| formula | symmetry | system | method | remark | result | observed |
|---|---|---|---|---|---|---|
| NH2Cl | Cmc21, orthorhombic | - | r2SCAN+D4 | - | volume 12 Å³ per atom | - |
| LiGaO2 (lithium gallium oxide) | I41/amd, tetragonal | - | DFT-r2SCAN | - | crystallographic density Dx 5.20 g/cm³ | LiGaO2 (orthorhombic, class 2mm, Pna21): density 4.19 g/cm³ |
| TiBrCl | P4/nmm, tetragonal | - | DFT-HSE06 | - | magnetization M 0.7 μB/atom | - |
| NiGa3 | Cmmm | - | DFT-r2SCAN | - | magnetization M 0.0 μB/atom | - |
| MnTcO4 | P-1, triclinic | - | r2SCAN+U | - | crystallographic density Dx 5.41 g/cm³ | - |
| NbSe2 (niobium diselenide) | - | 2D form, bilayer, parallel stacking, Se over Se | DFT (LDA) | - | work function 5.8 eV | - |
| HgTl3Bi | Imm2 | - | r2SCAN+rVV10 | - | volume 29 Å³ per atom | - |
| MgO | Fm-3m | +6.75% shear strain between [001] and [110] | PBEsol on HSE06 bands + spin-orbit coupling | - | electron mobility averaged over all directions at 300 K 296.3 cm²/(V s) | unstrained MgO (rocksalt, Fm-3m): electron mobility 10 cm²/(V s) (300 K, Hall mobility) |
| BaCo2Ge2 | I4/mmm, tetragonal | (001) facet, different surface termination, without spin polarization | DFT-r2SCAN | - | surface energy γ 1.0 J m⁻² | - |
| Sb4O5 | P3m1, trigonal | - | DFT-r2SCAN | - | volume 21 Å³ per atom | - |
| ordered K0.5Li0.5ScSe2 | Cmcm, orthorhombic | - | r2SCAN+rVV10 | - | crystallographic density Dx 4.08 g/cm³; cohesive energy per atom 4.52 eV atom⁻¹ | - |
| orthorhombic perovskite potassium calcium chloride | - | - | r2SCAN+rVV10 | - | formation energy -2.6 eV atom⁻¹ | formation enthalpy -1244.3 kJ/mol (orthorhombic, 298 K) |
| B19 AuCd | Pmma, orthorhombic | - | PET-OMAD-S (machine-learned potential) | - | bulk modulus B 109 GPa | - |
| BaAs4O6S | P6/mmm, hexagonal | - | rev-vdW-DF2 | - | volume 16 Å³ per atom | - |
| Be2NbN3 | Pbcn, orthorhombic | - | DFT-r2SCAN | - | calculated band gap 1.9 eV | - |
| NbVO5 | Pna21, orthorhombic | - | DFT-HSE06 | - | formation energy -2.6 eV atom⁻¹ | - |
| Li2Cd2Sn | P4/mbm | wavelength: 300, thickness: 10 | DFT-PBEsol | - | minimum plasma frequency over polarization directions 6.00 eV; median-to-maximum ratio of the plasma frequencies along the three principal axes 0.87; optical reflectance for 300 nm light 71 %; LSPR quality factor −ε′/ε″ (λ = 300 nm) 1.80; L* value 91; CIELAB red–green component -1 | - |
| L12 Ag3In | - | at 5 GPa | PET-OMAD-S (machine-learned potential) | - | speed of sound (longitudinal, polycrystalline) 3.875 km s⁻¹; aggregate shear-wave velocity VS 1.597 km s⁻¹; Debye characteristic temperature from elastic data 209.7 K | - |
| ordered Hg0.5Cd0.5S2C2N2 | I-4, tetragonal | - | DFT-HSE06 | - | calculated band gap 3.6 eV | band gap 3.27 eV |
| Na2Ni3O6 | C2/m, monoclinic | - | DFT-r2SCAN | - | largest atom-resolved magnetic moment 1.60 μB; volume magnetization μ0M 0.00 T; lowest energy among non-FM spin configurations, referenced to FM -7 meV per magnetic atom | - |
| VReCl6 | Pnnm, orthorhombic | - | PBE+U | - | magnetization M 0.0 μB/atom | - |
| B3 aluminium phosphide | - | - | DFT-PBE | - | volume 21 Å³ per atom | - |
| Cu2NiSn | Pm, monoclinic | uniaxially strained by +0.5% along [100] | DFT-PBEsol | - | volume 13 Å³ per atom | unstrained Cu2NiSn (Fm-3m): volume 13.26 Å³/atom (diffraction) |
| MnNb2O6 | R3 | - | DFT-PBE | - | volume 13 Å³ per atom | MnNb2O6 (Pbcn): volume 11.73 Å³/atom (diffraction) |
| L21 Ru2TiSi | - | - | r2SCAN, fully quasi-harmonic | - | r2SCAN full-QHA average linear CTE at 300 K 6.7 10⁻⁶/K | - |
| half-Heusler TiCoAs | F-43m | - | DFT (LDA) | - | shear modulus (VRH average) 101.7 GPa; E_Hill 259.6 GPa; C11 324.1 GPa; C12 128.7 GPa; C44 104.4 GPa | - |
| CrTaV2O6 | R3 | - | DFT-HSE06 | - | largest atom-resolved magnetic moment 2.43 μB; volume magnetization μ0M 0.00 T; lowest energy among non-FM spin configurations, referenced to FM -112 meV per magnetic atom | - |
| Cs2PdCl2F4 | I4/mmm, tetragonal | - | DFT-r2SCAN | - | crystallographic density Dx 4.22 g/cm³; cohesive energy per atom 3.32 eV atom⁻¹ | - |
| tetragonal PTO | P4mm, tetragonal | - | PET-OMat-S (machine-learned potential) | doubtful: it relaxed to a cell whose proportions differ from the given one's by over 8% | volume 14 Å³ per atom | volume 12.63 Å³/atom (diffraction) |
| LiPd2CuH | P4/mmm, tetragonal | - | DFT-r2SCAN | - | ΔE vs. competing phases 25 meV atom⁻¹; DOS at EF 0.24 per eV per atom | - |
| cubic perovskite CsCdF3 | Pm-3m | +2% biaxial strain in the (001) plane | DFT (LDA) | - | conduction-band effective mass 0.39 m0 | - |
| Ar2BiScF6 | Fm-3m, cubic | - | DFT-r2SCAN | - | crystallographic density Dx 4.56 g/cm³; ΔE vs. competing phases 86 meV atom⁻¹; cohesive energy per atom 3.83 eV atom⁻¹ | - |